When p-type conduction in KAuSe2 (P4/mbm) is calculated with r2SCAN + SOC (remark: The undoped crystal's own electrons and holes change the coefficient by 10 μV/K or more up to 10¹⁹ per cm³ at 900 K, and the second set's often at heavier doping and lower temperature too. Those values, of which some even have their sign reversed, hang on the gap, and on giving electrons and holes the same relaxation time. r2SCAN usually makes a gap too narrow. HSE06 gives these bands a gap of 1.60 eV), the peak τ-scaled power factor σS²/τ at 300 K under the constraint abs(S) ≥ 100 μV K⁻¹ is 7.2 ×10¹⁰ W/(m K² s).
We ran r2SCAN+U+rVV10 shifted to the HSE06 gap on CsMnI2Cl (P4/mmm) and found that its n_o(589 nm) is 2.10 and its refractive index along the c axis at 589 nm is 1.97.
We ran optB88-vdW on the (101) surface plane of WCo3Al2 (P4/mmm) (7.9 Å thick film) (remark: doubtful: it includes the strain energy of another functional's geometry) and found that its surface energy is 3.00 J m⁻².
We ran r2SCAN+U on SrMgV(PO4)2 (P-1) (at 300 K) and found that its lattice thermal conductivity (κ_l) along [100] is 3.0 W/(m·K), its b-axis lattice thermal conductivity is 2.2 W/(m·K) and its lattice thermal conductivity along the c axis is 2.4 W/(m·K).
When Ba8Bi3AsSe2 (P1) is calculated with DD-r2SCANH with spin-orbit coupling, the DD-r2SCANH minimum direct gap minus fundamental gap is 0.00 eV.
When GaAl2P2Sb (I-4m2) (under 4 GPa) is calculated with HSE12, the calculated band gap is 1.72 eV.
When Tl2ZnNp3O12 (P-1) is calculated with r2SCAN+U, the E_VBM − E_VBM(opposite spin) is 0.11 eV and the spin splitting between the conduction band edges is 0.01 eV.
When double perovskite NaLa2RuO6 is calculated with r2SCAN, the volume per atom is 13.3 A^3/atom. Measurements on it find a volume of 13.24 Å³/atom (diffraction).